First-principles data

K3ErSi3O8(OH)2 [Pnma], interstitial Si; r²SCAN with HSE06 band edges (remark: further charges may be stable; 4f levels left out); charge-state transition level (2+/+) referenced to the VBM: 3.60 eV; charge-state transition level (2+/+) under the CBM: 2.93 eV; charge-state transition level (+/0) referenced to the VBM: 5.07 eV; charge-state transition level (+/0) under the CBM: 1.47 eV
MgHg2S3 [Imm2], (100) surface, ending in MgHg2S3 over MgHg2S3, from the bulk band edges; HSE06 hybrid DFT; surface ionization energy: 6.35 eV
Cd3TeSe2 [Cc]; r²SCAN+rVV10; average volume per atom: 30.3 Å^3/atom
CeYTe3 (cerium yttrium telluride) [Cmcm]; r²SCAN+rVV10 shifted to the HSE06 gap; calculated optical absorption onset relative to E_g: 0.73 eV; direct absorption edge (α = 10 μm⁻¹): 2.29 eV; direct-transition absorption coefficient α(589 nm): 6.6 per μm; theoretical maximum power conversion efficiency of a 0.5 μm thick solar cell from direct absorption: 8.7 %
Ruddlesden–Popper NaPrTiO4; r2SCAN meta-GGA; mean phonon frequency ⟨ω⟩ for Na atoms: 148 1/cm; mean phonon frequency ⟨ω⟩ for Pr atoms: 143 1/cm; mean phonon frequency ⟨ω⟩ for Ti atoms: 364 1/cm; mean phonon frequency ⟨ω⟩ for O atoms: 395 1/cm
ErCrCoSi2 (erbium chromium cobalt silicide) [P4/mmm]; r2SCAN meta-GGA (remark: 4f moments left out); largest site-resolved magnetic moment: 2.75 μB; J_s: 0.00 T; unsigned degree of spin polarisation at E_F: 0.00 %; energy of the lowest non-ferromagnetic order relative to the ferromagnetic state: -348 meV per magnetic atom
beta-TeO3; r2SCAN meta-GGA; length of lattice vector a: 4.936 Å; c lattice constant: 13.06 Å; crystal density: 6.349 g/cm^3; average nearest-neighbour interatomic distance: 1.914 Å; vs experiment: a = 4.896, c = 13.022 Å (diffraction), density 5.07 g/cm³
ScIn3Bi2O4 [Amm2]; DFT-LDA (remark: doubtful: the cell and its end members may not have kept one structure); mixing energy relative to Sc2BiO2 and In2BiO2 in the I4/mmm structure: 10.49 meV per atom
Ac2B4O9 [P-1]; r2SCAN meta-GGA; calculated lowest direct bandgap including spin-orbit interaction: 6.04 eV
Pb3SnS3Se [R3m], (11-20) surface, 10.4 Å film; SG4 (remark: doubtful: the cell's symmetry or starting geometry may have kept it from a lower structure); calculated bandgap energy: 0.74 eV
WNiP2 (tungsten nickel phosphide) [P63/mmc], neutral P vacancy, P-rich chemical potentials; r2SCAN meta-GGA; unrelaxed defect formation energy: 2.49 eV; total magnetic moment change ΔM: 0.0 μB
Ta3NbW2Ru2 intermetallic [Pmm2]; MACE-MPA-0 (machine-learned potential); bulk modulus B: 282 GPa
Rb2IBr [R-3m]; r²SCAN+rVV10 shifted to the HSE06 gap; long-wavelength refractive index: 1.66; optical dielectric constant: 2.75; n at 589 nm: 1.69; static electronic birefringence: 0.003; 589 nm birefringence: 0.003; Abbe number (ν_d): 31
rhombohedral Sb2Te3; HSEsol; calculated bandgap energy: 0.34 eV; vs experiment: band gap 0.3 eV (300 K)
Sn5Bi [P6/mmm]; r2SCAN meta-GGA; ε_2^inter(0.5 eV): 118; ε_2^inter(0.75 eV): 35; ε_2^inter(1 eV): 36; ε_2^inter(1.25 eV): 41; ε_2^inter(1.5 eV): 30; ε_2^inter(2 eV): 20
Sr2Pt4ZnIn3 [P-4m2]; r2SCAN meta-GGA; platinum 5d occupation number per atom: 9.2; E_F-referenced center of mass of the occupied Pt 5d partial DOS: -3.06 eV; zinc 3d occupation number per atom: 10; E_F-referenced center of mass of the occupied Zn 3d partial DOS: -7.15 eV; indium 5s occupation number per atom: 1.4; E_F-referenced center of mass of the occupied In 5s partial DOS: -5.99 eV